According to HSE06 hybrid DFT, Rh2S3 [Pbcn] has a lattice constant a of 8.448 Å, a length of lattice vector b of 5.970 Å and a lattice parameter c of 6.134 Å. When it is measured, a = 8.462, b = 5.985, c = 6.138 Å (diffraction, on the paper's own axes).